First-principles data

1. glassy 52In₂O₃·48Ga₂O₃: r2SCAN+rVV10 (remark: a learned potential made the glass) vibrational entropy at 300 K 2.51 k_B per atom, zero-point energy 65.2 meV/atom
2. SnIr₄Sr₂As₃ (P-4m2, tetragonal): r2SCAN energy above hull 98 meV/atom, cohesive energy 4.98 eV/atom, states at Fermi level 0.35 per eV per atom, unenhanced Sommerfeld coefficient 8.3 mJ/(mol K²), density 11.01 g/cm³, formation energy with spin-orbit coupling -0.573 eV/atom
3. Al₂GaScN₄ (Cm, monoclinic): PBEsol lowest optical phonon at the zone centre (negative if imaginary) 171.7 cm⁻¹, mean electronic relative permittivity 5.578, mean linear thermal expansion coefficient at 300 K 3.246 10⁻⁶/K, mean Grüneisen parameter at 300 K 0.716, heat capacity at constant pressure at 300 K 136.16 J/(mol K), entropy at 298.15 K 111.44 J/(mol K)
4. Ga₃FeSc₄ (P4/mmm, tetragonal): PBEsol+DMFT electronic heat capacity coefficient γ 7.896 mJ/(mol K²)
5. Cu₃BaO₄ (Cmmm, orthorhombic): harmonic phonons (r2SCAN, with PBEsol+U's Born charges) vibrational entropy at 298 K by r2SCAN 200.8 J/(mol K), harmonic heat capacity at 298 K by r2SCAN 165.6 J/(mol K), highest phonon at Γ without the LO shift by r2SCAN 593 cm⁻¹, most imaginary phonon (negative, or 0 if there is none) by r2SCAN 0 cm⁻¹, lowest optical phonon at Γ (negative if imaginary) by r2SCAN 111 cm⁻¹, mean phonon frequency by r2SCAN 284 cm⁻¹
6. SnPb₃₁Se₃₂ (Pm-3m, cubic): r2SCAN+rVV10, harmonic ratio of the lowest phonon gap's upper edge to its lower (1 if there is no gap) by r2SCAN 1, zero-point energy by r2SCAN 15.3 meV per atom, vibrational entropy at 298 K by r2SCAN 3251 J/(mol K)
7. SiGe (P-3m1, trigonal): PET-OMAD-S (machine-learned potential) entropy at 298.15 K 53.20 J/(mol K)
8. BaCaCuAl (R3m): r2SCAN+rVV10 energy above hull 96 meV/atom, cohesive energy 3.19 eV/atom, states at Fermi level 0.88 per eV per atom, unenhanced Sommerfeld coefficient 8.28 mJ/(mol K²), density 3.40 g/cm³
9. SnGe₂O₆ (C2/c, monoclinic): r2SCAN vibrational entropy (50 K) 12.6 J/(mol K), vibrational entropy (100 K) 44.1 J/(mol K), vibrational entropy (200 K) 111.6 J/(mol K), vibrational entropy (298 K) 168.3 J/(mol K), vibrational entropy (600 K) 297.0 J/(mol K), vibrational entropy (1000 K) 404.1 J/(mol K)
10. ilmenite-type calcium tin oxide (CaSnO3): r2SCAN volume at 300 K 13.51 Å³/atom, density at 300 K 5.08 g/cm³, static bulk modulus 134 GPa, bulk modulus at 0 K 131 GPa, bulk modulus at 300 K 129 GPa, heat capacity at constant pressure at 300 K 98.5 J/(mol K); vs measured: volume = 13.29 Å³/atom (diffraction); CaSnO3 (Pnma): bulk modulus = 166 GPa (powder, ultrasonic interferometry); CaSnO3 (perovskite type, Pnma): density = 5.572 g/cm³ (X-ray cell volume)
11. Zn₂CuPt (P4/mmm, tetragonal): r2SCAN energy above hull 14 meV/atom, cohesive energy 3.52 eV/atom, states at Fermi level 0.33 per eV per atom, unenhanced Sommerfeld coefficient 3.08 mJ/(mol K²), density 12.06 g/cm³, formation energy with spin-orbit coupling -0.370 eV/atom
12. VNb₃O₈ (Cm, monoclinic): r2SCAN cohesive energy 6.66 eV/atom, states at Fermi level 0.19 per eV per atom, unenhanced Sommerfeld coefficient 5.3 mJ/(mol K²), density 4.80 g/cm³
13. InNaS₂ (R-3m, rhombohedral): r2SCAN isochoric heat capacity (50 K) 24.8 J/(mol K), isochoric heat capacity (100 K) 59.6 J/(mol K), isochoric heat capacity (200 K) 86.0 J/(mol K), isochoric heat capacity (298 K) 93.2 J/(mol K), isochoric heat capacity (600 K) 98.0 J/(mol K), isochoric heat capacity (1000 K) 99.2 J/(mol K)
14. HfMoGe4 (C2/m): PBEsol+DMFT electronic heat capacity coefficient γ 4.356 mJ/(mol K²)
15. Ga₃MgBa₂Ge₄ (P-4m2, tetragonal): r2SCAN energy above hull 67 meV/atom, cohesive energy 3.42 eV/atom, states at Fermi level 0.26 per eV per atom, unenhanced Sommerfeld coefficient 6.1 mJ/(mol K²), density 5.67 g/cm³
16. TaHfTe₄ (C2/m, monoclinic): r2SCAN+rVV10 energy above hull 45 meV/atom, cohesive energy 4.83 eV/atom, states at Fermi level 0.45 per eV per atom, unenhanced Sommerfeld coefficient 6.36 mJ/(mol K²), density 8.35 g/cm³, formation energy with spin-orbit coupling -0.656 eV/atom